First-principles data

HSEsol run on NbO4Zr (Pmmm) finished: calculated E_gap = 0.00 eV
r2SCAN meta-GGA run on Ni7Pr (C2/m) finished: ρ = 8.74 g/cm³, energy above the lowest-energy combination of other phases = 66 meV/atom, total density of states (TDOS) at EF = 0.93 per eV per atom
r2SCAN meta-GGA run on Au3InSb2 (I4/mmm) finished: ε1 at 633 nm = -34, optical dielectric constant (imaginary part, 633 nm) = 32
r2SCAN meta-GGA run on Ir3YZn2 (P6/mmm) finished: unscreened Drude plasma frequency ħω_p = 4.60 eV, minimum unscreened ħω_p over polarizations = 3.77 eV, energy of the lowest plasmon mode = 14.14 eV, LSPR quality factor −ε′/ε″ (λ = 633 nm) = 0.62, percentage of solar radiation absorbed by an opaque slab = 34 %, visible light transmittance of a 10 nm film = 25 %
r²SCAN+rVV10 run on C14H4N4F6 (P-1) finished: formation energy = -0.45 eV per atom
r2SCAN meta-GGA run on rock-salt CrN (Fm-3m), (111) surface, ending in half a plane of Cr over N, from the bulk band edges finished: surface ionization potential (IP) = 4.23 eV
HSE12s run on MoAl2 (Cmmm) finished: density of states within about 0.2 eV of the Fermi energy = 0.489 states/eV per atom, polycrystalline shear modulus in the Voigt-Reuss-Hill approximation = 91.81 GPa, E_VRH = 230.4 GPa, Poisson's ratio (Voigt–Reuss–Hill average) = 0.255, longitudinal sound velocity vl (polycrystalline) = 7.075 km/s, polycrystalline transverse sound velocity = 4.058 km/s
r²SCAN+U run on As2CaNi2O8 (R-3) finished: E_above_hull = 61 meV/atom, ρ = 4.83 g/cm³
r²SCAN+rVV10 run on Ba2AuSi (R3m) finished: E_above_hull = 94 meV/atom, cohesive energy = 3.83 eV per atom, ρ = 5.38 g/cm³, energy of formation including the spin-orbit interaction = -0.578 eV per atom
TM run on Al5Co (P-3m1), gallium on the aluminum site (site 2 of 3), 1-in-20 replacement finished: density of states within about 0.4 eV of the Fermi energy = 0.485 states/eV per atom, spin polarization around the Fermi energy = -18.11 %, total spin moment ms of the cell = 2.519 Bohr magnetons, maximum site-projected spin moment = 0.713 Bohr magnetons
optPBE-vdW run on ordered Sc0.25Al0.75N (Amm2) finished: calculated E_gap = 3.08 eV
HSE06 hybrid DFT run on AlGaO3 (R32), magnesium on the gallium site (remark: further charges may be stable) finished: zero-phonon line (ZPL) for electron capture at q = 0 = 5.39 eV, Franck-Condon shift dFC for capture of an electron by a center of charge 0 = 1.38 eV, mean phonon energy ħω for electron capture at q = 0 = 67 meV, Huang–Rhys factor S (lower bound, electron capture, q = 0) = 20.6, classical barrier for electron capture by multiphonon emission at a center of charge 0 = 2.91 eV, peak emission energy Eem for electron capture at charge 0 (if radiative) = 4.01 eV
r²SCAN+rVV10 with HSE06 band edges run on Pm-3m SrZrO3(100) on Fd-3m Si(110), fit 2 finished: valence band offset (SrZrO3 relative to Si) = -3.97 eV, conduction band offset (SrZrO3 relative to Si) = -0.238 eV
r2SCAN meta-GGA run on Cd3RuY10 (P63/mmc), ruthenium-99 Mössbauer spectra finished: Ru isomer shift relative to Ru metal = 0.34 mm/s, eQV_zz(Ru) = 0.88 mm/s, principal component of the electric field gradient at the ruthenium site = 11.3 ×10²¹ V/m², η of the EFG at Ru = 0.00
r2SCAN meta-GGA run on S4V3 (C2/m) finished: percent change in lattice parameter a per 1% change in volume = 0.32, axial strain εb (%) at a volume strain of 1% = 0.39, per cent change in c-axis length for a unit-cell volume change of 1 per cent = 0.34
HSE06 hybrid DFT run on ZnMoO4 (P2/c), Si substituting for Zn, 1 in 4 (remark: doubtful: two programs disagree under PBEsol) finished: maximum site-projected spin moment = 0.568 Bohr magnetons
r2SCAN meta-GGA run on Co2ScTi (P4/mmm) finished: shear modulus of elasticity = 80.5 GPa, Young modulus = 200 GPa, Poisson's ratio σ = 0.24, ρ = 6.08 g/cm³, hydrostatic bulk modulus = 130 GPa, universal anisotropy = 0.01
HSE06 hybrid DFT run on amorphous InGaZnO4, Re on In's site, mean over sites (remark: this method failed its lab check; a learned potential made the glass) finished: U_eff (q = +2) = 0.83 eV
r²SCAN+U run on CrTiMoO6 (P42nm) finished: K0 = 237 GPa
r²SCAN+U run on BMnO3 (C2/c), T = 300 K finished: median group speed of heat-carrying modes in the direction of poorest heat conduction = 2.4 km/s, median lifetime of the phonons responsible for heat conduction along the hardest heat-flow direction = 5.4 ps
r²SCAN+rVV10 run on ULMOF-2 (C14H8Li2O4) finished: electron effective mass along b = 1.4 m0, electron effective mass along c = 5.2 m0
TM run on orthorhombic GeS (Pnma) finished: calculated lowest direct bandgap = 1.190 eV; vs experimental value: smallest direct gap 1.6 eV (single crystal, room-temperature absorption)
r2SCAN meta-GGA run on In2Pd4Y3 (C2/m) finished: interband part of Im ε(ω) at a photon energy of 3 eV = 7.7, interband part of Im ε(ω) at a photon energy of 5 eV = 8.0
r2SCAN meta-GGA run on Ca4O6Ru (R-3c), T = 600 K finished: κph ∥ a = 2.3 W/(m·K), lattice contribution to the b-axis thermal conductivity = 2.3 W/(m·K), c-axis lattice thermal conductivity = 3.8 W/(m·K)
r2SCAN meta-GGA run on AlO6ScTe (P-31c) finished: Fröhlich coupling constant α for electrons = 2.76, polaron binding energy E_pol (electron) = 233 meV, electron effective mass including polaronic renormalisation = 2.2 m0, average ħω_LO = 81 meV
HSE06 hybrid DFT run on K2O11Ta4 (R-3c) finished: calculated Eg (direct) = 5.05 eV, calculated band gap including spin-orbit coupling = 4.76 eV, calculated smallest direct gap including spin–orbit coupling (SOC) = 5.00 eV
r²SCAN+rVV10 shifted to the HSE06 gap run on Mg(ClO2)2·6H2O (P42/nmc) finished: direct absorption onset at α = 1 μm⁻¹ = 5.26 eV, calculated absorption threshold measured from the band-gap energy = 0.15 eV, direct absorption onset at α = 10 μm⁻¹ = 7.37 eV, 589 nm absorption coefficient due to k-conserving transitions = 0.00 per μm, photovoltaic efficiency limit of a 0.5 μm film from direct optical transitions = 0.0 %
r²SCAN+U run on AlCr2O6V (R3) finished: 3p-projected electron count per Al site in the occupied bands = 0.6, band center ε_3p − E_VBM of occupied Al states = -5.71 eV, 3d-projected electron count per Cr site in the occupied bands = 4.1, band center ε_3d − E_VBM of occupied Cr states = -2.96 eV, 3d-projected electron count per V site in the occupied bands = 3.1, band center ε_3d − E_VBM of occupied V states = -2.30 eV
r²SCAN+SOC run on PtPd2Al (I4/mcm), (101) surface, 6.7 Å film (remark: doubtful: it includes the strain energy of another functional's geometry) finished: surface energy = 1.64 J m⁻²
r²SCAN with HSE06 band edges run on P3Sr (C2/m), sulfur on the phosphorus site, Wyckoff 8j, x = 0.15, y = 0.25, z = 0.99 finished: (+/0) CTL above the VBM = 0.55 eV, (+/0) CTL below the CBM = 0.42 eV, (0/−) CTL above the VBM = 0.69 eV, (0/−) CTL below the CBM = 0.28 eV
DFT (PBEsol) run on ordered Mg0.4Zn0.6S(100) (I-4m2), 3.9 Å thick film finished: surface energy = 0.47 J m⁻²
r2SCAN meta-GGA run on F6Pb2Zn (P42/ncm) finished: dE_g/dP = 26.0 meV/GPa, calculated ∂Eg/∂(ln V) = -1.60 eV, calculated volume deformation potential of the minimum direct band gap = -1.60 eV, hydrostatic bulk modulus = 61.4 GPa